Simulation summary

Q: What does DFT (r2SCAN) give for Zn3Ag (space group Imm2, no. 44)?
A: The atomic volume is 14.9 A^3/atom.

Q: What does DFT (r2SCAN) give for Au2GeSb (space group Pmmn, no. 59)?
A: The atomic volume is 21.7 A^3/atom.

Q: What does DFT (r2SCAN) give for V2Ti4Sr5KN12 (space group P4mm, no. 99)?
A: The atomic volume is 14.3 A^3/atom.

Q: What does DFT (r2SCAN) give for CaLaAl (space group P63/mmc)?
A: The atomic volume is 30.2 A^3/atom.

Task: estimate the DFT (PBEsol) result for Ba3P2 (space group P-3m1, no. 164).
Answer: atomic volume 34.0 A^3/atom

Q: What does DFT (r2SCAN) give for AuCu3-type Sn3U (remark: not the ground state; doubtful)?
A: The atomic volume is 25.6 A^3/atom.
Experimentally, it has a volume of 24.49 Å³/atom (diffraction).

Task: estimate the r2SCANh result for Sn8Hf7GeO32 (space group Fmmm, no. 69).
Answer: atomic volume 12.0 A^3/atom

Q: What does DFT (r2SCAN) give for RbLiMoO4 (space group P63)?
A: The atomic volume is 17.9 A^3/atom.

Q: What does DFT (r2SCAN) give for Al2Ti2GeO9 (space group R-3c)?
A: The atomic volume is 9.3 A^3/atom.

Task: estimate the DFT (r2SCAN) result for Ga2CoMg (space group P21/c, no. 14).
Answer: atomic volume 14.9 A^3/atom

Q: What does r2SCAN+rVV10 give for RbZn2NpBr8 (space group R-3)?
A: The atomic volume is 32.0 A^3/atom.

Q: What does r2SCAN+D3(BJ)-ATM give for HfThCl8 (space group I-4m2) (+1.5% biaxial strain in the (110) plane)?
A: The atomic volume is 25.3 A^3/atom.

Q: What does hybrid DFT (HSE06) give for SnIn2SrO6 (space group R-3, no. 148) (-0.5% biaxial strain in the (0001) plane)?
A: The atomic volume is 15.5 A^3/atom.

Task: estimate the r2SCAN+rVV10 result for Pu2MgI6 (space group C2/m, no. 12).
Answer: atomic volume 37.7 A^3/atom

Task: estimate the SevenNet-l3i5+D3(BJ) (machine-learned potential) result for CuBiO2 (space group P63/mmc, no. 194).
Answer: atomic volume 17.2 A^3/atom

Task: estimate the rigid-ion Morse (force field) result for spinel Zn2SiO4.
Answer: atomic volume 9.4 A^3/atom
Measurements on Zn2SiO4 (R-3) find a volume of 12.42 Å³/atom (diffraction).

Task: estimate the r2SCAN+U result for NiTe2O5 (space group Pnma, no. 62).
Answer: atomic volume 14.4 A^3/atom
Experiment gives NiTe2O5 (Pnma) a volume of 14.20 Å³/atom (diffraction).

Q: What does OFR2 give for InNaCs2H6 (space group Fm-3m, no. 225) (at 1.5 GPa)?
A: The atomic volume is 15.8 A^3/atom.

Task: estimate the DFT (r2SCAN) result for Ga4Zn3AuY2 (space group P-4m2, no. 115).
Answer: atomic volume 18.3 A^3/atom

Task: estimate the DFT (r2SCAN) result for Al9Pt2La3 (space group Immm, no. 71).
Answer: atomic volume 20.4 A^3/atom

Task: estimate the DFT (r2SCAN) result for CaBa2TeO6 (space group Fm-3m, no. 225).
Answer: atomic volume 14.9 A^3/atom

Q: What does DFT (PBEsol) give for epsilon-FeSi (space group P213) (+1% biaxial strain in the (001) plane)?
A: The atomic volume is 10.8 A^3/atom.

Q: What does hybrid DFT (HSE06) give for SnZn3Mg3O8 (space group C2/m, no. 12)?
A: The atomic volume is 10.6 A^3/atom.

Task: estimate the DFT (PBEsol) result for VCu3Se3Te (space group R3m, no. 160).
Answer: atomic volume 21.7 A^3/atom